DFT results

crystal & space group & system & method & remark & result & measured \\
\hline
Co2Fe3Sn(PO4)6 & P1 & - & r²SCAN+U & - & mean Bader basin volume (Co) 10.2 Å³; mean Bader basin volume (Fe) 7.5 Å³; mean Bader basin volume (Sn) 9.5 Å³; mean Bader basin volume (P) 2.8 Å³; mean Bader basin volume (O) 15.1 Å³ & - \\
monoclinic ZrO2 & P21/c & Ca(Zr)–V(O) center & HSE & - & binding energy (positive if they attract) (Ca_Zr(-2) + v_O(+2) → Ca_Zr–v_O(0)) 1.45 eV; binding energy (positive if they attract) (Ca_Zr(-2) + v_O(+1) → Ca_Zr–v_O(-1)) 0.88 eV; binding energy (positive if they attract) (Ca_Zr(-2) + v_O(0) → Ca_Zr–v_O(-2)) 0.06 eV & - \\
cubic CoSi2 (110) deposited on cubic InAs (110) & - & - & r²SCAN+rVV10 & this method failed a lab check: work of separation & work of separation 1.34 J/m² & - \\
Ga2Ge2O7 & C2/c & - & HSE & - & calculated band gap 4.79 eV & - \\
indium tantalum sulfide (InTa2S4) & Pmm2 & - & r²SCAN & - & volume 22.1 Å³/atom & - \\
CdB2Te4 & I422 & - & GGA-PBEsol & - & density 6.240 g/cm³; mean distance to the nearest neighbour 2.411 Å; lattice constant a 7.613 Å; lattice constant c 5.918 Å; mean distance from the Cd site to its 8 nearest neighbours 3.218 Å & - \\
Ti-Rh compound Ti2Rh & I4/mmm & at 2.5 gigapascals & r²SCAN+SOC & - & calculated band gap 0.00 eV & Ti2Rh (phase not stated) at ambient pressure: band gap = 0 eV (a metal, no gap) \\
Er2Ge2O7 & P41212 & V(Er), growth conditions giving the lowest defect formation energy & r²SCAN with HSE06 band edges & - & formation energy with Fermi level in mid gap 4.31 eV & - \\
Pd6SnBi2 & Cm & Ge substituting for Sn, 1 in 4 & r²SCAN & - & substitution energy 0.72 eV & - \\
Cr4SnGeN2 & P-6m2 & - & r²SCAN & - & interband ε2 (3 eV) 17; interband ε2 (5 eV) 9.3 & - \\
KNaSi2O5 & P21/c & - & r²SCAN & - & volume 13.5 Å³/atom & volume = 14.52 Å³/atom (diffraction) \\
Hf-Zr-Co-Cu compound HfZrCoCu & Amm2 & - & r²SCAN & - & resistivity times mean free path along worst axis 24.1 ×10⁻¹⁶ Ω m² & - \\